Simulation summary

crystal & symmetry & system & method & V/N [Å³ per atom] & measured \\
\hline
LiZn2BO4 & I-42m & - & DFT-r2SCAN & 9.5 & - \\
orthorhombic CrLiNiO$_{4}$ & Imma & - & DFT-r2SCAN & 9.5 & - \\
orthorhombic PtV$_{2}$ & Cmcm & - & DFT-PBE & 14.2 & - \\
monoclinic silicon(IV) oxide & C2/m & spin-restricted & r2SCAN+rVV10 & 14.1 & SiO2 (P3221): volume = 12.57 Å³/atom (diffraction) \\
tetragonal TaTiW$_{2}$ & P4/mmm & - & EAM (force field) & 16.7 & - \\
monoclinic GaN$_{5}$O$_{14}$ & C2 & - & r2SCAN+rVV10 & 12.1 & volume = 12.78 Å³/atom (173 K, diffraction) \\
monoclinic Sm(OH)Se·H$_{2}$O & Cm & - & vdW-DF-cx & 13.2 & - \\
rhombohedral HO$_{3}$RbS & R3m & - & DFT-r2SCAN & 15.2 & - \\